Computed values

Measurements on unstrained C4H10N2O4 (P212121) find an optical gap of 5.1 eV (single crystal, UV-vis absorbance and diffuse reflectance edge). C$_4$H$_{10}$N$_2$O$_4$ [P2$_1$2$_1$2$_1$, orthorhombic] (-1% biaxial strain in the (001) plane) was studied in EV93, where its computed band gap equals 4.81 eV.
MgZnSn [P6$_3$/mmc, hexagonal] (on the lattice of MgZnGe) was studied in HSEsol, where its computed band gap equals 0.00 eV.
Within r2SCAN+rVV10, La(NO$_3$)$_3$ [P2$_1$/c, monoclinic] is found to have an electrons per atom (filled shells, O 2p) of 4.4 and a band centre from the valence band top (filled shells, O 2p) of -2.90 eV.
Y$_2$VRu$_5$Si$_2$ [P4/mbm, tetragonal] was studied in r2SCAN meta-GGA, where its states at the Fermi level per eV per atom of its element (Y 4d) equals 0.19, its states at the Fermi level per eV per atom of its element (V 3d) equals 0.29, its states at the Fermi level per eV per atom of its element (Ru 4d) equals 0.31 and its states at the Fermi level per eV per atom of its element (Si 3p) equals 0.18.
Within r2SCAN meta-GGA, SrZnCr$_2$O$_8$ [R$\bar{3}$, rhombohedral] (at 300 K) is found to have a cubic forces at classical thermal displacements percent of harmonic of 14, a four phonon percent of heat carrying phonons scattering of 18 and a tunnelling percent of conductivity of 31.
Within r2SCAN meta-GGA, PdGaTeO$_6$ [C2/c, monoclinic] is found to have a mean on site force constant (Pd) of 306 N/m, a mean on site force constant (Ga) of 284 N/m, a mean on site force constant (Te) of 675 N/m and a mean on site force constant (O) of 237 N/m.
La$_3$MnGaS$_7$ [P6$_3$, hexagonal] was studied in r2SCAN and HSE06 (remark: signs depend on the cell's orientation), where its piezoelectric stress coefficient (e14) equals 0.05 C/m², its piezoelectric stress coefficient (e15) equals -0.11 C/m², its piezoelectric stress coefficient (e31) equals -0.19 C/m² and its piezoelectric stress coefficient (e33) equals 1.77 C/m².
Within r2SCAN meta-GGA, Ba$_4$MgAg [P4/mmm, tetragonal] is found to have a mean Bader basin volume (Ba) of 46.2 Å³, a mean Bader basin volume (Mg) of 52.9 Å³ and a mean Bader basin volume (Ag) of 47.0 Å³.
Within r2SCAN meta-GGA, a (101)-oriented surface of Sc$_2$Ti$_2$N$_3$ [C2/m, monoclinic] is found to have a work function of 2.96 eV.
dipotassium acetylide [I4$_1$/acd, tetragonal] was studied in r2SCAN meta-GGA, where its formation energy equals 0.14 eV/atom.
Within r2SCAN meta-GGA, Zr$_3$Mn$_2$In [P4/mmm, tetragonal] is found to have a mean Bader basin volume (Zr) of 18.1 Å³, a mean Bader basin volume (Mn) of 20.2 Å³ and a mean Bader basin volume (In) of 25.9 Å³.
Within r2SCAN+U+rVV10, V3OF11 [P21] is found to have a density of 3.45 g/cm³.